crystal & space group & functional & ΔEf [eV/atom] & measured \\
\hline
YGa2 & P6/mmm & PET-OMATPES (a learned potential that was trained on r2SCAN), at its own relaxed structure and not DFT's & -0.78 & formation enthalpy -204 kJ/mol, or -0.706 eV per atom (by direct synthesis calorimetry) \\
TaGe & Pnma & DFT-r2SCAN & -0.07 & - \\